Calculated properties

We ran HSE06 on K2SrThTe4 (space group P2/m) and found that its computed band-gap energy is 1.95 eV.

When MoP2O7 (space group P21/c) is calculated with HSE06, the computed band-gap energy is 1.93 eV.

We ran HSE06 on PdVTe5 (space group Cmcm) and found that its computed band-gap energy is 0.00 eV.

We ran HSE06 on SnV3S6 (space group P63/mcm) and found that its computed band-gap energy is 0.51 eV.

When InSb2Se3 (space group P-3m1) is calculated with HSE06, the computed band-gap energy is 0.25 eV.

When K2Pd(CO3)2 (space group C2/m) is calculated with HSE06, the computed band-gap energy is 2.74 eV.

We ran HSE06 on CaY2Zn4Si4 (space group Immm) and found that its computed band-gap energy is 0.00 eV.

We ran HSE06 on CdHgSeTe (space group Pmm2) and found that its computed band-gap energy is 0.52 eV.

We ran r2SCAN on In3Al2F9 (space group R-3c) and found that its computed band-gap energy is 4.07 eV.

When Ni2CuSn (space group I4/mmm) is calculated with rev-vdW-DF2, the computed band-gap energy is 0.00 eV.

When KAgGeF6 (space group P312) is calculated with HSE06, the computed band-gap energy is 4.95 eV.

When CaCoGe (space group P4/nmm) (under 9 GPa pressure) is calculated with HSE06, the computed band-gap energy is 0.00 eV.

We ran HSE06 on K2CdNp3O12 (space group C2/m) and found that its computed band-gap energy is 2.91 eV.

When CaTiO3 (space group R3c) is calculated with DD-RSH-CAM, the computed band-gap energy is 5.46 eV. In the lab, CaTiO3 (perovskite, Pnma) shows a band gap of 3.5 eV (approximate).

When M'-YTaO4 (space group P2/c) (+4.5% shear strain between [010] and [100]) is calculated with sX-LDA, the computed band-gap energy is 5.37 eV. Measurements on YTaO4 (P2/c) find an optical gap of 5.1 eV (at an unstated temperature, from absorption and luminescence, on a powder).

We ran GW (G₀W₀@r²SCAN) on Sr3CaO4 (space group Cmmm) and found that its computed band-gap energy is 5.72 eV.

We ran r2SCAN on Y3Rh2AgIn3 (space group P-62m) and found that its computed band-gap energy is 0.00 eV.

When CrMnCo4Al2 (space group R-3m) is calculated with HSE12, the computed band-gap energy is 0.00 eV.

When K3Ac2InS6 (space group C2/m) is calculated with HSE06, the computed band-gap energy is 2.98 eV.

When Ca4Ni4Cd (space group C2/m) (at the lattice parameters of Ca4Ni4Ga) is calculated with HSE06, the computed band-gap energy is 0.00 eV.

When MgAu2F8 (space group C2/m) is calculated with HSE06, the computed band-gap energy is 3.68 eV.

When Cd2Be3Te5 (space group I-4m2) is calculated with HSE06, the computed band-gap energy is 2.52 eV.

We ran HSE06 on Ta2WGe2 (space group P4/mbm) (-1.5% isotropic strain within the (001) plane) and found that its computed band-gap energy is 0.00 eV.

We ran HSE06 on MoCd4 (space group Im-3m) and found that its computed band-gap energy is 0.00 eV.